Simulation summary

With DFT (r2SCAN), we obtain for ZrCoZn (P21/m) a lattice constant a of 4.001 Å, a lattice constant b of 5.096 Å, a lattice constant c of 4.893 Å, a density of 7.861 g/cm³, a mean distance to the nearest neighbour of 2.569 Å and a mean distance from Zr to its 15 nearest neighbours of 2.977 Å.
Calculations on the titanium vanadium arsenide TiVAs (Pnma) with DFT (r2SCAN) yield a plasma frequency of 2.57 eV, a rms Fermi velocity of 2.87 ×10⁵ m/s, a resistivity times mean free path of 23.1 ×10⁻¹⁶ Ω m², a lowest plasma frequency of 2.33 eV, a highest plasma frequency of 2.69 eV and a resistivity times mean free path along best axis of 21.1 ×10⁻¹⁶ Ω m².
With DFT (r2SCAN), we obtain for the Ru-Cu-Al compound RuCu5Al4 (P3m1) a density of states within about 0.2 eV of the Fermi level of 0.390 states/eV per atom, a spin polarisation near the Fermi level of 1.43 % and a largest spin moment on one atom of 1.036 μB.
With r2SCAN+rVV10, we obtain for a film of Mo (110) on HfN (110) a work of separation of 4.16 J/m², a work of adhesion (at most twice the metal's surface energy) of 4.16 J/m², a contact angle of 76.5 degrees and a spacing of 2.22 Å.
Calculations on the cesium vanadium oxide Cs3V5O14 (P31m) with DFT (r2SCAN) yield a r2SCAN gap without the coupling of 2.40 eV.
Calculations on the neptunium silicide NpSi3 (Pm-3m) with DFT (r2SCAN) yield a sizes of spin moments (with spin-orbit coupling, Np) of 2.72 μB.
With DFT (r2SCAN), we obtain for the bismuth zinc oxide Bi2ZnO6 (P4_2/mnm) an elastic constant (C11) of 171 GPa, an elastic constant (C12) of 125 GPa, an elastic constant (C13) of 120 GPa, an elastic constant (C33) of 295 GPa, an elastic constant (C44) of 58.6 GPa and an elastic constant (C66) of 142 GPa.
With DFT (r2SCAN), we obtain for NbCr4Al (F-43m) an interband ε2 (0.5 eV) of 23, an interband ε2 (0.75 eV) of 56, an interband ε2 (1 eV) of 49, an interband ε2 (1.25 eV) of 57, an interband ε2 (1.5 eV) of 63 and an interband ε2 (2 eV) of 33.
With DFT-PBEsol, we obtain for CdY2Ag (P4/mmm) (-2.4% biaxial strain in the (001) plane) (remark: doubtful: differences from other cells or methods may come from unequal k-meshes, smearings or other settings) a lowest optical phonon at the zone centre (negative if imaginary) of 86.42 cm⁻¹.
With DFT (r2SCAN), we obtain for the Al 2p photoelectron line of gallium aluminum antimonide Ga7AlSb8 (F-43m) (reference: aluminium, in space group 225) a binding energy from the valence band top of 72.98 eV, a binding energy shift of 0.28 eV, an initial state part of the shift of -0.04 eV and a screening part of the shift of 0.32 eV.
Calculations on interstitial Zr (Zr_i) diffusion in ordered crystalline IGZO (net charge +4) with DFT (r2SCAN) (remark: In r2SCAN a form with the displaced host atom further from the guest, or the host further rearranged, lies up to 0.9 eV below the lowest compact form) yield a migration barrier (along [0 1 0]) of 1.54 eV, a upper bound on the migration barrier (within the (1 0 -1) plane) of 2.04 eV and a upper bound on the migration barrier (in all three dimensions) of 2.13 eV.
With hybrid DFT (HSE06), we obtain for Rb2HPO4 (P21) a calculated least direct gap of 6.08 eV and a calculated band gap with spin-orbit coupling of 6.08 eV.
With DFT (r2SCAN), we obtain for the scandium copper silicide Sc2CuSi (P2_1/m) a states at the Fermi level per eV per atom of its element (Sc 3d) of 0.93, a states at the Fermi level per eV per atom of its element (Cu 3d) of 0.094 and a states at the Fermi level per eV per atom of its element (Si 3p) of 0.10.
Calculations on the silver tin telluride Ag3SnTe2 (C2/m) with r2SCAN+rVV10 yield a resistivity times mean free path along worst axis of 189 ×10⁻¹⁶ Ω m².
Calculations on the Ba-Ni-Rh compound Ba2NiRh (R3m) with r2SCAN+rVV10 yield a colour CIELAB (L*) of 72, a colour CIELAB (a*) of -2, a colour CIELAB (b*) of -3 and a colour CIELAB (C*) of 3.
With DFT (r2SCAN), we obtain for Ti3BiTe (P4/nmm) a volume of 24.7 Å³ per atom.
Calculations on the lithium indium rhodium oxide Li3InRh2O6 (C2/m) with r2SCAN shifted to the HSE06 gap yield an onset of direct absorption at 1 per μm of 3.72 eV, a calculated onset above band gap of 0.10 eV, an onset of direct absorption at 10 per μm of 4.20 eV, a direct absorption at 589 nm of 0.00 per μm and an efficiency of an ideal solar cell 0.5 μm thick by direct absorption of 0.5 %.
Calculations on EuHBr (europium hydride bromide) (P4/nmm) with DFT (r2SCAN) yield an other spins edge below the valence band top of 2.93 eV and an other spins edge above the conduction band bottom of 0.47 eV.
Calculations on Y2Mn2Ge2C (C2/m) with DFT (r2SCAN) yield a formation energy of -0.66 eV per atom.
With r2SCAN+SOC, we obtain for the rubidium palladium carbide Rb2PdC2 (P-3m1) a undoped Seebeck coefficient (a, 900 K) of -1008 μV/K and a undoped Seebeck coefficient (c, 900 K) of 95 μV/K.
Calculations on the chromium oxide Cr5O12 (Pbcn) with r2SCAN+U and HSE06 yield a highest polar longitudinal frequency of 1106 cm-1.
Calculations on HfW2 (110)/Cs2PbCl6 (110) with r2SCAN+rVV10 (remark: this method failed a lab check: work of separation) yield a work of separation of 1.99 J/m².
Calculations on NiRhCuGe (F-43m) with DFT (r2SCAN) yield a reflectance (450 nm) of 46 %, a reflectance (550 nm) of 45 %, a reflectance (633 nm) of 52 % and a reflectance (650 nm) of 54 %.
With rigid-ion Morse (force field), we obtain for rutile SnO2 (P42/mnm) an energy relative to the Fd-3m structure of -516.8 meV/atom.
With DFT (r2SCAN), we obtain for K2Ag2GeS4 (Fddd) a rms displacement at 298 K (K, a) of 0.228 Å, a rms displacement at 298 K (K, b) of 0.185 Å, a rms displacement at 298 K (K, c) of 0.145 Å, a rms displacement at 298 K (Ag, a) of 0.131 Å, a rms displacement at 298 K (Ag, b) of 0.180 Å and a rms displacement at 298 K (Ag, c) of 0.220 Å.
With DFT (r2SCAN), we obtain for Ru2Ir (C2/m) a colour CIELAB (L*) of 86, a colour CIELAB (a*) of -2, a colour CIELAB (b*) of -3 and a colour CIELAB (C*) of 4.
With r2SCAN+U+rVV10, we obtain for Cs2TiI5 (I4mm) an electron mass (in the ab plane) of 16 m_e.
With hybrid DFT (HSE06), we obtain for C32H26N2O4 (P-1) a calculated least direct gap of 1.39 eV and a calculated band gap with spin-orbit coupling of 1.38 eV.
Calculations on KZn2(BO3)Br2 (R32) with DFT (r2SCAN) yield a largest shear thickness coupling k2 of 1.4 %, a largest clamped film e31f of 0.17 C/m² and a largest harvesting figure of 0.74 GPa.
With DFT (r2SCAN), we obtain for B2 TiNi (Pm-3m) a colour CIELAB (L*) of 68, a colour CIELAB (a*) of -6, a colour CIELAB (b*) of -15 and a colour CIELAB (C*) of 16.
Calculations on K3NaN4F2 (Cm) with PET-MAD-S 1.6 (machine-learned potential) (remark: without LO-TO splitting) yield a highest zone-center phonon of 1950 cm⁻¹.
With DFT (r2SCAN), we obtain for hexagonal sodium phosphide a volume of 23.1 Å³ per atom. As measured, Na3P (P63/mmc) has a volume of 23.32 Å³/atom (165 K, diffraction).